First-principles data

Mo2Ta [Fd-3m]
functional: DFT (r2SCAN)
average volume per atom: 16.9 Å^3/atom

Sn2TlLiBr6 [R3]
functional: r²SCAN+rVV10
average volume per atom: 32.7 Å^3/atom

Mo2Ba4SO7 [C2/m]
functional: r²SCAN+rVV10
average volume per atom: 16.6 Å^3/atom

SnGa4Ge3Se4 [Cm]
functional: rVV10
average volume per atom: 26.5 Å^3/atom

Na3Fe5O9 [C2/c]
functional: r²SCAN+U
average volume per atom: 12.6 Å^3/atom
lab value: volume 12.59 Å³/atom (diffraction)

Ti3Ru4Al [Pmmm]
functional: r²SCAN+SOC
average volume per atom: 14.1 Å^3/atom

Ga2InCd3P3Se3 [Cm]
functional: DFT-PBEsol
average volume per atom: 24.6 Å^3/atom

PbMgLaH [P4/nmm]
functional: DFT (r2SCAN)
average volume per atom: 21.9 Å^3/atom

NbLa2KO6 [C2/m], (010) in-plane biaxial strain of +3%
functional: DFT-PBEsol
average volume per atom: 16.2 Å^3/atom

TaNb2Mo5 [I4/mmm], -0.5% biaxial strain in the (001) plane
functional: PET-OMat-S (machine-learned potential)
average volume per atom: 16.5 Å^3/atom

AgPt2Rh [P4/mmm]
functional: DFT (r2SCAN)
average volume per atom: 15.4 Å^3/atom

Al3MnTa2 [R-3m]
functional: r²SCAN+rVV10
average volume per atom: 15.1 Å^3/atom